First-principles data

| Compound | Symmetry | Case | Method | Formation energy from the elements [eV atom⁻¹] | experiment |
|---|---|---|---|---|---|
| KFe$_3$TiO$_7$ | P312 | - | r2SCAN+U | -2.15 | - |
| LiNbMoO6 | P21 | - | r2SCANh | -2.44 | - |
| SrMg$_5$Sn$_3$ | P4/mmm | - | DFT (r2SCAN) | -0.32 | - |
| CdSnSe$_2$ | P$\bar{4}$m2 | - | DFT (PBEsol) | -0.29 | - |
| Tl$_3$Mn$_5$O$_{14}$ | R$\bar{3}$m | - | r2SCAN+U | -1.52 | - |
| RbScTe4 | P4/nbm | - | r2SCAN+rVV10 | -0.97 | - |
| HfZr$_3$N$_4$ | P4/mmm | - | DFT (r2SCAN) | -1.92 | - |
| Ni3Cu3Sn2 | P-6m2 | - | MACE-MPA-0 (machine-learned potential) | -0.10 | - |
| Ga$_3$SbP$_2$ | Cc | - | hybrid DFT (HSE06) | -0.39 | - |
| LuTa$_3$C$_3$N | P4/nmm | - | DFT (LDA) | -1.03 | - |
| Cs$_2$RbBiCl$_6$ | P2$_1$/c | - | r2SCAN+rVV10 | -1.95 | - |
| Ti$_2$Re$_3$Cu$_2$ | I4/mmm | - | DFT (r2SCAN) | -0.19 | - |
| GaAlAs$_2$ | R$\bar{3}$m | - | PET-OMAD-S (machine-learned potential) | -0.13 | - |
| Al$_8$P$_7$N | R3m | - | DFT (LDA) | -0.64 | - |
| NiMnS$_2$ | Pnnm | - | DFT (r2SCAN) | -0.77 | - |
| ThMnCuGe$_2$ | P4$_2$/mmc | - | DFT (PBE) | -0.46 | - |
| K2Sn2Si2O7 | P-3m1 | - | r2SCAN+rVV10 | -2.45 | - |
| NiF4 | I41md | - | r2SCAN+U | -1.41 | - |
| LiV$_2$H$_4$ | C2/m | no spin | DFT (r2SCAN) | -0.19 | - |
| orthorhombic CaZrO3 | Pnma | - | DFT (r2SCAN) | -3.60 | formation enthalpy = -1767 kJ/mol (298 K, Kubaschewski's thermochemical tables) |
| RbMnBiTe | I4/mmm | - | DFT (r2SCAN) | -0.54 | - |
| Cu2TiO3 | P21/m | - | hybrid DFT (HSE06) | -1.81 | - |
| Sc$_6$Pt$_8$F$_3$ | Pm$\bar{3}$m | - | r2SCAN+rVV10 | -0.84 | - |
| CrVO4-type indium(III) phosphate | Cmcm | - | DFT (r2SCAN) | -2.25 | - |